DFT results

Crystal, Symmetry, System, Theory, Remark, Result, expt.
ordered FeSe₀.₅S₁.₅, "Pm, No. 6", -, DFT-r2SCAN, -, "rms displacement at 298 K (Fe, a) 0.052 Å; rms displacement at 298 K (Fe, b) 0.054 Å; rms displacement at 298 K (Fe, c) 0.051 Å; rms displacement at 298 K (Se, a) 0.054 Å; rms displacement at 298 K (Se, b) 0.055 Å; rms displacement at 298 K (Se, c) 0.053 Å", -
Fe₅NiIr₄, "P4/mmm, No. 123", -, DFT-r2SCAN, -, "sizes of spin moments (with spin-orbit coupling, Fe) 3.25 μB", -
calcium tantalum oxynitride, "Pmc2₁, No. 26", geometry: r2SCAN, CAM-B3LYP, -, calculated band gap 5.50 eV, "CaTaO2N (perovskite, Pnma): optical gap = 2.4 eV (powder, 298 K, diffuse reflectance onset)"
Y₄AsP₂Se, "P2/m, No. 10", -, BEEF-vdW, -, volume 23.6 Å³ per atom, -
Sr3Ga4O9, P-1, "Si on Ga's site, site 2i at 0.25 0.75 0.44, in the growth that favours it most", r²SCAN with HSE06 band edges, -, formation energy with Fermi level at valence band top (charge +1) -2.89 eV; formation energy with Fermi level at valence band top (charge 0) 1.69 eV, -
Mn₃B₄, "Immm, No. 71", -, DFT-r2SCAN, -, net magnetic moment 1.00 μB per atom, -
Ruddlesden-Popper Sr2TiO4, I4/mmm, -, DFT-PBEsol, -, volume 13.4 Å³ per atom, volume = 13.58 Å³/atom (diffraction)
Mg₂TaN₃, "C2/m, No. 12", "magnesium vacancy (V(Mg)), 2d site at (0, 0.5, 0.5)", DFT-HSE06, -, transition level above valence band (+4/-2) 0.51 eV; transition level below conduction band (+4/-2) 1.62 eV, -
L12 Fe₃Pt, -, -, DFT-r2SCAN, has imaginary modes, most imaginary phonon frequency -131 cm-1; highest phonon frequency 288 cm-1, -
beta-Ga2O3, C2/m, Be on Ga's site next to N on O's site, PBE0, -, transition level above valence band (-1/-2) 3.72 eV, -
Ba₂In₂Se₅, "Pbca, No. 61", -, BLYP, -, lattice constant a 12.836 Å; lattice constant b 14.231 Å; lattice constant c 13.772 Å, "a = 12.225, b = 13.657, c = 13.182 Å (diffraction, on the paper's own axes)"
Zr₂BCl₂, "R3̄m, No. 166", -, r²SCAN+rVV10, -, "electrons per atom (filled shells, Zr 4d) 2.7; band centre from the Fermi level (filled shells, Zr 4d) -2.94 eV; electrons per atom (filled shells, B 2p) 2.6; band centre from the Fermi level (filled shells, B 2p) -2.06 eV; electrons per atom (filled shells, Cl 3p) 5.3; band centre from the Fermi level (filled shells, Cl 3p) -5.47 eV", -
zinc telluride, -, zinc antisite on the tellurium site (Zn(Te)), r²SCAN+rVV10 with HSE06 band edges, -, transition level above valence band (+2/+1) 0.63 eV; transition level below conduction band (+2/+1) 1.69 eV; transition level above valence band (+1/0) 1.08 eV; transition level below conduction band (+1/0) 1.24 eV; transition level above valence band (0/-1) 1.09 eV; transition level below conduction band (0/-1) 1.23 eV, -
KTmMnTe3, Cmcm, -, r²SCAN+rVV10, -, net moment without 4f moments 0.00 μB per formula unit, -
sulvanite Cu3NbS4, P-43m, -, DFT-r2SCAN, signs depend on the cell's orientation, ions' part of the Pockels coefficient (r41) -0.09 pm/V, -
RbK₂MoO₄, "Fmm2, No. 42", -, DFT-HSE06, -, calculated band gap 2.15 eV, -